DFT results

Li2Ba2SbBi (space group #187) was studied in optB88-vdW, where its CBM effective mass equals 0.31 m₀. Sc2TeSe2 (space group #71) was studied in derived from AMSET without the carriers' screening of phonons (r2SCAN's bands fitted to HSE06's, with spin-orbit coupling), and from the phonons' Boltzmann equation (r2SCAN), where its p-type zT_max at 600 K with κ_lat extrapolated from 300 K equals 0.096. Within r2SCAN+rVV10, Ba2AuO2Br (space group R-3m) is found to have an E_above_hull of 10 meV/atom, a cohesive energy Ec of 4.79 eV/atom, a volumetric mass density of 6.08 g/cm3 and an energy of formation including the spin-orbit interaction of -2.208 eV/atom. Within AMSET without the carriers' screening of phonons (r2SCAN's bands fitted to HSE06's, with spin-orbit coupling), CdGe6Te7 (space group #160) is found to have an AMSET carrier mobility at a p-type doping level of 10¹⁹ cm⁻³ and T = 600 K of 19 cm2/V·s. Within the study of a defect (r2SCAN+rVV10, against HSE06's band edges), interstitial Ni in Ag2HgGeTeS3 (space group Cm) is found to have an E_f(defect) at EF = (EV + EC)/2 for the most favorable chemical potentials of 1.20 eV and a ΔEf of the interstitial (EF at mid-gap, μ of the pure element) of 0.65 eV. Within PET-OMAD-S (machine-learned potential), ordered Cd0.2Zn0.8Se (space group #160) is found to have a mean atomic volume of 23.5 Å³/atom. dicobalt carbide (Co2C) (space group #58) was studied in r²SCAN, where its 3d-projected electron count per Co site in the occupied bands equals 7.7, its DOS-weighted average of E − EF over occupied Co 3d states equals -2.13 eV, its 2p-projected electron count per C site in the occupied bands equals 3.4 and its DOS-weighted average of E − EF over occupied C 2p states equals -5.77 eV. Within r2SCAN+D4, the AgP3Se6(001) surface (space group #5) is found to have a surface ionisation energy of 5.51 eV. La4IrPS2 (space group P2/m) was studied in r2SCAN+rVV10, where its EFG Vzz (P) equals -1.37 ×10²¹ V/m² and its EFG asymmetry parameter η at the P site equals 0.91. CsCl-type TiRe was studied in r²SCAN, where its mean atomic volume equals 14.9 Å³/atom. Experiment gives TiRe (Pm-3m) a volume of 15.16 Å³/atom (diffraction). Within HSE06, the (100) surface of Hg3ZrS2Cl6 (space group P21/c) (ending in SCl over 3 Hg, from the bulk band edges) is found to have a CBM depth below vacuum of 3.83 eV. Within r2SCAN with HSE06 band edges, a fluorine atom occupying an oxygen lattice site (FO) in ZrSi2O6 (space group #15) (Wyckoff position 8f (0.14, 0.26, 0.21)) (remark: further charges may be stable) is found to have a spectral width of the emission at T = 300 K (h⁺ capture, initial q = 0) of 0.74 eV. C16H12Br2CuN4 (space group #2) was studied in r2SCAN+rVV10, where its average net Bader charge per Cu atom equals 1.02 e, its average net Bader charge per C atom equals 0.21 e, its average net Bader charge per N atom equals -1.10 e, its average net Bader charge per H atom equals 0.10 e and its average net Bader charge per Br atom equals -0.64 e. Within r²SCAN, tricopper silicide (Cu3Si) (space group #63) is found to have a formation energy per atom of -0.06 eV/atom. In the lab, Cu3Si (phase not stated) shows a formation enthalpy of -13.6 kJ/mol. SrCu2SiS3Se (space group #1) (+1.6% biaxial (001) strain at constant perpendicular cell length) was studied in PBEsol, where its lowest optical phonon frequency at Γ (imaginary shown as negative) equals 36.61 1/cm, its direction-averaged optical dielectric constant equals 6.939 and its polarization-averaged long-wavelength refractive index equals 2.634. Within r2SCAN+rVV10, the (001) surface of CaLaBi6 (space group P4/mmm) (ending in half a plane of CaBi over 2 Bi) is found to have a surface relaxation Δz of the outer Ca atoms (relative to the slab center, outward positive) of -0.65 Å and a surface relaxation Δz of the outer Bi atoms (relative to the slab center, outward positive) of -0.36 Å. LaIrAs (space group #109) was studied in phonons alone in r2SCAN, at 300 K, where its mean free path of conduction electrons at 300 K with the r2SCAN meta-GGA equals 2.1 nm. Sr3GeS4 (space group #25) was studied in r2SCAN+rVV10, where its EFG Vzz (Ge) equals 4.96 ×10²¹ V/m², its EFG asymmetry parameter η at the Ge site equals 0.03, its Ge quadrupolar coupling constant CQ (absolute value) equals 23.5 MHz and its max. NQR freq. (Ge) equals 3.92 MHz. Within r²SCAN, Ba2Pt6BP (space group R-3m) is found to have a mean Bader basin volume V_Bader of Ba of 22.8 Å3, a mean Bader basin volume V_Bader of Pt of 20.5 Å3, a mean Bader basin volume V_Bader of B of 7.5 Å3 and a mean Bader basin volume V_Bader of P of 14.5 Å3. In5P4Sb (space group Imm2) (-1.2% biaxial strain in the (100) plane) was studied in OFR2, where its mean atomic volume equals 26.7 Å³/atom. Sr2BiCrO6 (space group #12) was studied in r2SCAN+U and HSE06, where its ion-clamped dielectric constant equals 4.74, its ionic part of the relative permittivity equals 13.2, its optical refractive index equals 2.18, its birefringence δ equals 0.031, its below-bandgap Fresnel reflectance equals 0.137 and its electronic polarizability equals 17.3 Å³ per formula unit. stannite-type Cu2ZnGeTe4 was studied in HSE06+SOC, where its σa/τ (undoped, 300 K) equals 0.022 ×10¹⁸ per Ω m s, its σa/τ (undoped, 600 K) equals 0.48 ×10¹⁸ per Ω m s, its σa/τ (undoped, 900 K) equals 1.7 ×10¹⁸ per Ω m s, its c-axis electrical conductivity per relaxation time σ/τ of the undoped material at 300 K equals 0.021 ×10¹⁸ per Ω m s, its c-axis electrical conductivity per relaxation time σ/τ of the undoped material at 600 K equals 0.44 ×10¹⁸ per Ω m s and its c-axis electrical conductivity per relaxation time σ/τ of the undoped material at 900 K equals 1.5 ×10¹⁸ per Ω m s. Within r2SCAN+U shifted to the HSE06 gap, manganese tantalate (MnTa2O6) (space group #162) is found to have a static refractive index n(0) of 2.12, an ion-clamped dielectric constant of 4.52, a RI at 589 nm of 2.18, a birefringence Δn at long wavelengths of 0.152, a Δn at 589 nm of 0.161 and an Abbe coefficient of 27. As measured, MnTa2O6 (manganotantalite, Pbcn) has a size of the birefringence of 0.15 (single crystal, at 589 nm). Within HSEsol, trigonal magnesium bismuthide is found to have a calculated electronic band gap of 0.23 eV. Measurements on Mg3Bi2 (amorphous) find an optical gap of 0.42 eV (film, annealed at 200 K, 40.4 at.% Bi, optical absorption).